First-principles data

r²SCAN run on Ca7MgZn2 (space group I4/mmm, #139) finished: bulk elastic modulus = 23 GPa
r²SCAN run on Ca2MgNi4As3 (space group P-4m2, #115) finished: bulk elastic modulus = 102 GPa
GGA-PBEsol run on Ti3Rh2Ag (space group P4/mmm) finished: bulk elastic modulus = 164 GPa
r²SCAN run on Sr2MgRh4Sb3 (space group P-4m2, #115) finished: bulk elastic modulus = 100 GPa
r²SCAN run on MgTi4InN2 (space group P-6m2, #187) finished: bulk elastic modulus = 125 GPa
PET-OMat-S (machine-learned potential) run on In6P3Sb2As (space group C2/m, #12) finished: bulk elastic modulus = 56 GPa
GGA-PBEsol run on Au2In2BiSb (space group P-4m2, #115) finished: bulk elastic modulus = 76 GPa
r2SCAN+U run on MgW2O6 (space group Pbcn) finished: bulk elastic modulus = 171 GPa
r²SCAN run on CoCu3In6 (space group P3m1, #156) finished: bulk elastic modulus = 89 GPa
r2SCAN+rVV10 run on Y2ScSb3 (space group C2/m, #12) finished: bulk elastic modulus = 67 GPa
MACE-MPA-0 (machine-learned potential) run on rock-salt ZrN finished: bulk elastic modulus = 250 GPa; vs lab value: bulk modulus 248 GPa
r²SCAN run on LaPdPt (space group Imma) finished: bulk elastic modulus = 135 GPa
r2SCAN+rVV10 run on SrAu2GeSe4 (space group I222, #23) finished: bulk elastic modulus = 33 GPa
r²SCAN run on α-Si3N4 (space group P31c, #159) finished: bulk elastic modulus = 240 GPa; vs lab value: bulk modulus 248 GPa (α, polycrystal)
r²SCAN run on Ca5PdZn4 (space group P4/mmm) finished: bulk elastic modulus = 41 GPa
r²SCAN run on BiVO4 (space group Cmcm) finished: bulk elastic modulus = 61 GPa; vs lab value: BiVO4 (C2/c): bulk modulus 150 GPa